Computed values

r²SCAN gives Ba6Ca2RuIr3O18 (Cm, #8) a Ru a-axis RMS displacement at 298 K of 0.069 Å, a b-axis RMS displacement of Ru at 298 K of 0.068 Å, a Ru c-axis RMS displacement at 298 K of 0.074 Å, an Ir a-axis RMS displacement at 298 K of 0.067 Å, a b-axis RMS displacement of Ir at 298 K of 0.066 Å and an Ir c-axis RMS displacement at 298 K of 0.071 Å. r²SCAN predicts that Sr2Pd3AuAs4 (P-4m2, #115) has a rigidity modulus of 30.3 GPa, an elastic modulus of 82.1 GPa, a Poisson's ratio ν of 0.35, a ρ of 8.06 g/cm^3, a bulk modulus of 91.9 GPa and a universal elastic anisotropy index of 0.33. r²SCAN predicts that high-pressure orthorhombic iron tetraphosphide has an elastic stiffness C44 of 83.1 GPa, an elastic stiffness C55 of 116 GPa and an elastic stiffness C66 of 185 GPa. HSE06 gives BaSe3 (C2/m) a computed E_gap of 0.00 eV. When BaSe3 (P-421m) is measured, the band gap is 1.6 eV (powder, optical absorption edge). HSE06 predicts that Be2Au4O5(OH)3F3 (P21/m) has a computed minimum direct band gap of 3.03 eV and a computed E_g (with SOC) of 3.07 eV. r²SCAN gives Mo4Ni2C (Fd-3m, #227) a mean Bader basin volume V_Bader of Mo of 13.9 Å³, a mean Bader basin volume V_Bader of Ni of 11.9 Å³ and a mean Bader basin volume V_Bader of C of 9.4 Å³. HSE06 predicts that Cr_{Si} in 4H-silicon carbide (P63mc, #186) (on the 2b lattice site, (x, y, z) = (1/3, 2/3, 0.25)) has a zero-phonon transition energy for hole capture by the q = -1 defect of 2.38 eV, a relaxation energy for hole capture in charge state -1 of 0.38 eV, a mean phonon energy E_ph for capture of a hole by the -1 charge state of 90 meV, a lower bound on the Huang–Rhys factor S for hole capture in charge state -1 of 4.2, a classical hole capture barrier from the configuration coordinate diagram (initial charge -1) of 2.67 eV and a free-to-bound emission peak (radiative hole capture, initial q = -1) of 2.01 eV. r²SCAN predicts that SrAuSn2Si (I4mm) has a cell volume per atom of 24.6 Å3/atom. r²SCAN gives ordered Ba1.5Ca0.5Sn (Ibam, #72) an elastic stiffness C11 of 23.0 GPa, an elastic stiffness C12 of 18.2 GPa, an elastic stiffness C13 of 7.8 GPa, an elastic stiffness C22 of 43.1 GPa, an elastic stiffness C23 of 18.1 GPa and an elastic stiffness C33 of 39.3 GPa. r²SCAN predicts that YCoAl11 (C2/m) has a Fermi-level DOS projected onto Y 4d orbitals (per eV per Y atom) of 0.62, a Fermi-level DOS projected onto Co 3d orbitals (per eV per Co atom) of 0.83 and a Fermi-level DOS projected onto Al 3p orbitals (per eV per Al atom) of 0.23. r²SCAN gives TaW7 (P4/mmm, #123) a wavenumber shift per unit pressure of the highest-lying mode of 1.5 cm-1/GPa, a Gruneisen parameter of the highest phonon mode of 2.10, a minimum mode Grüneisen parameter for frequencies at or above 50 cm-1 of 0.9 and a modulus of volume elasticity of 307 GPa. r²SCAN predicts that AuBe5-type ZrNi5 (F-43m) has a ħω_p of 2.67 eV, a r.m.s. Fermi speed of 2.14 ×10⁵ m/s, a figure of merit ρ_0λ of 18.6 ×10⁻¹⁶ Ω m² and a charge-current spin polarization P_j of 17 %. r2SCAN+rVV10 predicts that C12H11CdCl2N5O3 (P-1, #2) has an elastic stiffness C45 of 6.0 GPa, an elastic stiffness C46 of -4.9 GPa and an elastic stiffness C56 of -3.9 GPa. PBEsol predicts that Ti5In2Sn (I4/mmm, #139) has a DOS near E_F (about ±0.2 eV) of 1.054 states/eV per atom. r2SCAN+rVV10 gives CsSc2Cl7 (P21/m, #11) an unsigned quadrupole coupling constant (QCC) of Sc of 13.8 MHz and a frequency of the uppermost Sc NQR line of 2.92 MHz. r2SCAN+rVV10 predicts that Ca2SnI6 (P-31m) has a Ca c-axis RMS displacement at 298 K of 0.184 Å, a u_rms of Ca perpendicular to c at 298 K of 0.140 Å, a Sn c-axis RMS displacement at 298 K of 0.188 Å, a u_rms of Sn perpendicular to c at 298 K of 0.141 Å, an I c-axis RMS displacement at 298 K of 0.159 Å and a u_rms of I perpendicular to c at 298 K of 0.159 Å. r2SCAN+rVV10 gives Na2ZrSb2Se6 (C2/m, #12) a zz component of the Na electric-field-gradient tensor in its principal axis system of 0.183 ×10²¹ V/m², an EFG asymmetry parameter η at the Na site of 0.40, an unsigned quadrupole coupling constant (QCC) of Na of 0.460 MHz, a frequency of the uppermost Na NQR line of 0.236 MHz, a zz component of the Zr electric-field-gradient tensor in its principal axis system of -3.22 ×10²¹ V/m² and an EFG asymmetry parameter η at the Zr site of 0.17. HSE06+D3 gives hafnium tungstate (HfW2O8) (P-3m1, #164) a computed E_gap of 5.26 eV. r²SCAN gives Sc6Ni5Ir (Cmmm) a reflectance dip wavelength of 530 nm and a reflectivity at the dip of 31 %. r2SCAN shifted to the HSE06 gap gives CsBa2IO6 (R-3) a real part of the refractive index at 589 nm with the electric field perpendicular to c of 1.84 and a refractive index along the c axis at 589 nm of 1.83. r2SCAN+rVV10 predicts that K3Sc3CrTe8 (R-3m) has a mean Bader effective charge Q_B of K of 0.79 e, a mean Bader effective charge Q_B of Sc of 1.69 e, a mean Bader effective charge Q_B of Cr of 1.05 e and a mean Bader effective charge Q_B of Te of -1.06 e. r²SCAN gives Mn3FeP2 (Pmc21, #26) a ρλ product along the least favorable axis of 41.2 ×10⁻¹⁶ Ω m². r²SCAN gives In_{Mg} in MgScZr2C (P4/mmm, #123) (1-in-8 replacement) a substitution energy of -1.67 eV. r²SCAN predicts that Au5InSb (P4/mmm, #123) has a density of states at the Fermi energy including spin-orbit interaction of 0.32 per eV per atom.